At the r²SCAN+rVV10 with HSE06 band edges level, CsPbCl3(110)/ZnSe(110) shows a hole barrier from the film into the substrate of -0.0867 eV and an electron barrier from the substrate into the film of -0.876 eV.

According to DFT-r2SCAN, AgMgRhF6 [P-31c, No. 163] has a m_e* of 7.00 m₀.

According to DFT-HSE06, UHBr6 [P-1, No. 2] has a calculated minimum direct band gap of 2.77 eV.

According to DFT-r2SCAN, Ca5Pt2Ag2 [Cmce] has a V_zz(Ag) of -1.03 ×10²¹ V/m².

Measurements on CdTiO3 (Pna21) find a volume of 11.03 Å³/atom (diffraction). At the PET-OMat-S (machine-learned potential) level, cadmium titanium oxide [Pnma, No. 62] shows a cell volume per atom of 11.4 Å³/atom.

At the r²SCAN with HSE06 band edges level, the Ca vacancy in CaAl2SiO6 [Cc, No. 9] shows a ZPL (e⁻ capture at q = -1) of 3.98 eV, a reorganisation energy λ for electron capture by a centre of charge -1 of 1.42 eV, a mean phonon energy ħω for electron capture at q = -1 of 73 meV, a lower-bound estimate of the Huang–Rhys parameter S for electron trapping in charge state -1 of 19.3, a classical ΔE_b for nonradiative electron capture at charge -1 of 1.16 eV and an emission maximum assuming radiative electron capture by a center of charge -1 of 2.56 eV.

According to DFT-PBEsol, ZrHfNb2N4 [P3m1, No. 156] has a bulk modulus B of 302 GPa.

At the r²SCAN+rVV10 and r²SCAN level, YInTeSe [R3m] shows a frequency of the strongest IR mode of 154 cm⁻¹, an I_IR of the strongest band of 670 km/mol, a summed IR intensity ΣI_IR of 1329 km/mol and a frequency of the highest polar LO mode of 211 cm⁻¹.